We ran r2SCAN on SrPt$_2$GeSb (space group No. 11) and found that its ΔH$_f$ is -0.86 eV atom⁻¹. When Nb$_5$Ir (space group No. 65) is calculated with LDA, the ΔH$_f$ is -0.25 eV atom⁻¹. We ran r2SCAN on Li5BiO5 (space group C2/m) and found that its ΔH$_f$ is -1.77 eV atom⁻¹. We ran r2SCAN on CdNp$_4$O$_{12}$ (space group No. 2) and found that its ΔH$_f$ is -2.89 eV atom⁻¹. When RbCdCo$_2$Br$_8$ (space group No. 148) is calculated with r2SCAN+U+rVV10, the ΔH$_f$ is -0.85 eV atom⁻¹. We ran r2SCAN+rVV10 on TiGeSe (space group No. 129) and found that its ΔH$_f$ is -0.90 eV atom⁻¹. We ran LDA on Ni$_3$GeSi$_2$ (space group No. 25) (remark: doubtful: it includes the strain energy of another functional's geometry) and found that its ΔH$_f$ is -0.43 eV atom⁻¹. We ran r2SCAN+rVV10 on FrReCl6 (space group C2/c) and found that its ΔH$_f$ is -1.30 eV atom⁻¹. When Zr3C (space group P6322) is calculated with LDA (remark: doubtful: it includes the strain energy of another functional's geometry), the ΔH$_f$ is -0.38 eV atom⁻¹. When Sc5Pb3 (space group P63/mcm) is calculated with r2SCAN, corrected for spin-orbit coupling, the ΔH$_f$ is -0.61 eV atom⁻¹. Measurements on it find a formation enthalpy of -490.4 kJ/mol (high-temperature direct synthesis calorimetry). When Sr2ThLi2S5 (space group C2/m) is calculated with SG4, the ΔH$_f$ is -1.80 eV atom⁻¹. When Y6HfTiO2 (space group P4/mmm) (1 + 1 superlattice) is calculated with BEEF-vdW (remark: doubtful: it includes the strain energy of another functional's geometry), the ΔH$_f$ is -1.04 eV atom⁻¹.